tetragonal ZnCdMg30O32 (P4/mmm, #123) was studied in r2SCAN, where its highest polar longitudinal optical phonon frequency equals 713 cm^-1.

tetragonal Zn4Au3PtLa2 (P-4m2, #115) was studied in r2SCAN, where its Fermi-level density of states equals 0.57 per eV per atom.

In the lab, Co2O3 (phase not stated) shows a density of 5.18 g/cm³ (288 to 298 K). corundum-type cobaltic oxide was studied in r²SCAN+U, where its elastic shear modulus equals 172 GPa, its modulus of elasticity equals 428 GPa, its Poisson coefficient equals 0.24, its theoretical density equals 6.49 g/cm^3, its inverse volume compressibility equals 276 GPa and its universal elastic anisotropy index equals 0.26.

Within r2SCAN, tetragonal ZnMoTi2 (P4/mmm, #123) is found to have an absorption cross section per unit volume of a small sphere in water from 400 to 700 nm of 10 μm²/μm³ and an absorption cross section per unit volume of a small sphere in water from 700 to 1350 nm of 5.5 μm²/μm³.

orthorhombic Sn3ZnMg2O6 (Fmm2, #42) was studied in r2SCAN, where its cell volume per atom equals 17 Å3/atom.

the Al3Sc(111)/β-gallia-type Al2O3(100) interface was studied in r²SCAN+rVV10 with HSE06 band edges, where its φBn equals 2.69 eV.

cubic Ni12Fe17 (I-43m, #217) was studied in r2SCAN, where its theoretical density equals 8.24 g/cm^3, its E_compound − E_competing phases equals 78 meV atom⁻¹, its E_coh equals 4.66 eV per atom and its electronic DOS g(EF) equals 0.73 per eV per atom.

orthorhombic InMg2AsN4 (Pmn21, #31) was studied in r2SCAN, where its ΔHf equals -0.5 eV per atom.

Within HSE06 with spin–orbit coupling, monoclinic SnCdAg2Te3S (Cm, #8) is found to have an intrinsic σ/τ along the most conductive axis at 300 K of 1.9e-05 ×10¹⁸ per Ω m s, an intrinsic σ/τ along the most conductive axis at 600 K of 0.013 ×10¹⁸ per Ω m s, an intrinsic σ/τ along the most conductive axis at 900 K of 0.16 ×10¹⁸ per Ω m s, an undoped electrical conductivity over relaxation time along the second principal axis at 300 K of 1.2e-05 ×10¹⁸ per Ω m s, an undoped electrical conductivity over relaxation time along the second principal axis at 600 K of 0.0093 ×10¹⁸ per Ω m s and an undoped electrical conductivity over relaxation time along the second principal axis at 900 K of 0.11 ×10¹⁸ per Ω m s.

Within M06-SX, tetragonal Zn2TiSb (I-4m2, #119) is found to have a theoretical electronic band gap of 0.0 eV.

tetragonal InCrHf2 (P4/mmm, #123) (+0.8% uniaxial strain along [100]) was studied in PBEsol (remark: doubtful: differences from other cells or methods may come from unequal k-meshes, smearings or other settings), where its frequency of the lowest Γ-point optical mode (negative values denote imaginary frequencies) equals 84.79 cm^-1.

Within r²SCAN+rVV10, the (0 1 0) facet of orthorhombic SnIn2ZnN4 (Pmn21, #31) is found to have a specific surface energy of 1.7 J m⁻².

monoclinic PtY4PTe2 (P2/m, #10) was studied in r²SCAN+rVV10, where its DOS-weighted average of E − EF over occupied Te 5s states equals -12.13 eV, its 5p orbital population per Te atom (occupied states) equals 4.6 and its DOS-weighted average of E − EF over occupied Te 5p states equals -3.71 eV.

monoclinic C12H19O4P (P21, #4) was studied in r²SCAN+rVV10, where its average atomic basin volume of carbon from Bader analysis equals 9.8 Å^3, its average atomic basin volume of hydrogen from Bader analysis equals 6.5 Å^3, its average atomic basin volume of phosphorus from Bader analysis equals 2.8 Å^3 and its average atomic basin volume of oxygen from Bader analysis equals 16.7 Å^3.

Within PBEsol+DMFT at 600 K with a fixed double counting, paramagnetic, tetragonal Al8Fe4Ca (I4/mmm, #139) is found to have a gap in the paramagnetic DMFT spectral function of 0.0 eV, a ratio of the DMFT effective mass to the band mass of 2.77, a coefficient of the T-linear electronic heat capacity per formula unit in DMFT of 131.7 mJ/(mol K²), a maximum root-mean-square z component of the instantaneous local moment in DMFT of 1.97 μB and a maximum persistent local moment μ_loc (one Cartesian component, paramagnetic DMFT) of 1.09 μB.

Within r²SCAN+rVV10, tetragonal Sn5AsTe4 (I4/mmm, #139) is found to have an interband imaginary permittivity ε″ at 0.5 eV of 18, an interband imaginary permittivity ε″ at 0.75 eV of 4.8, an interband imaginary permittivity ε″ at 1 eV of 13, an interband imaginary permittivity ε″ at 1.25 eV of 43, an interband imaginary permittivity ε″ at 1.5 eV of 70 and an interband imaginary permittivity ε″ at 2 eV of 44.

monoclinic Mo2STe3 (Pm, #6) was studied in r²SCAN-L, where its electronic DOS in a window of about ±0.4 eV centered on the Fermi energy equals 0.334 states/eV per atom.

Measurements on Zr3N4 (Pnma) find a Young's modulus of 171.5 GPa (film, mean of five paired hardness and modulus readings). Zr3N4 (Pnma) was studied in r2SCAN, where its elastic shear modulus equals 97 GPa and its modulus of elasticity equals 250 GPa.

Within DD-RSH-CAM, interstitial Y in rhombohedral YOF (R-3m) is found to have a (+2/+3) CTL above the VBM of 5.66 eV, a (+2/+3) CTL below the CBM of 2.87 eV, a (-1/0) CTL above the VBM of 7.50 eV and a (-1/0) CTL below the CBM of 1.04 eV.

The 119Sn Mössbauer spectrum of VPt9Sn2 (P4/mmm) was studied in r2SCAN, where its Sn IS vs. CaSnO3 or SnO2 equals 1.40 mm/s, its ΔEQ(Sn) equals -0.12 mm/s, its EFG Vzz (Sn) equals 1.50 ×10²¹ V/m² and its ηQ(Sn) equals 0.00.

Within r2SCAN, orthorhombic Zn4Mg3Ba2 (Cmce, #64) is found to have a theoretical electronic band gap of 0.0 eV.

Within r²SCAN+rVV10, tetragonal PuP2S6 (P42/m, #84) is found to have a NN P–S separation of 2.01 Å and a NN Pu–S separation of 2.74 Å.

Within r2SCAN, tetragonal Ir4Co (I4/m, #87) is found to have an elastic shear modulus of 199 GPa, a modulus of elasticity of 498 GPa, a Poisson coefficient of 0.25, a theoretical density of 20.1 g/cm^3, an inverse volume compressibility of 332 GPa and a universal elastic anisotropy index of 0.31.

Within r2SCAN, orthorhombic Al5Pd2Y (Immm, #71) is found to have an unscreened Drude plasma frequency ħω_p of 5.22 eV, a minimum principal-axis bare plasma energy ħω_p,min of 4.89 eV, a lowest volume plasmon energy Ep of 15.13 eV, a percentage of solar radiation absorbed by an opaque slab of 39 %, a daylight transmittance of a 10 nm film of 16 % and a hyperbolic bandwidth of 0.00 eV.